r2SCAN meta-GGA run on RhNi₂Ti₃ [P4/mmm] finished: mean interband ε2 from 800 to 2500 nm = 46
AM05 run on ScHfN2 [R-3m], neutral Hf vacancy, 28-atom cell finished: density of states within about 0.4 eV of the Fermi level = 0.160 states/eV per atom
r2SCAN meta-GGA run on Bi₂Au₆Ca [P3m1] finished: density = 14.13 g/cm³, energy above competing phases = 28 meV/atom, cohesive energy = 3.27 eV/atom, states at Fermi level = 0.29 per eV per atom
r2SCAN meta-GGA run on AlZn₅ [C2/m] finished: plasma frequency = 10.31 eV, rms Fermi velocity = 14.5 ×10⁵ m/s, resistivity times mean free path = 7.07 ×10⁻¹⁶ Ω m², lowest plasma frequency = 9.44 eV, highest plasma frequency = 11.16 eV, resistivity times mean free path along best axis = 6.35 ×10⁻¹⁶ Ω m²
r2SCAN+U run on Mg₃V₄P₆O₂₄ [P1̄] finished: energy of formation = -2.7 eV/atom
r2SCAN+rVV10 run on C₄H₂CdN₂O₂ [C2/c] finished: volume = 10 Å³/atom; vs observed: volume = 10.46 Å³/atom (100 K, diffraction)
r2SCAN meta-GGA run on Ga₈Ir₃Er₃ [Immm] finished: energy of formation = -0.7 eV/atom
r2SCAN + SOC run on Sr3Nb2O8 [R-3m], electrons finished: Seebeck coefficient at 600 K (doping 1e+18 per cm³) = -483 μV/K, Seebeck coefficient at 600 K (doping 1e+19 per cm³) = -288 μV/K, Seebeck coefficient at 600 K (doping 1e+20 per cm³) = -118 μV/K, Seebeck coefficient at 600 K (doping 1e+21 per cm³) = -70 μV/K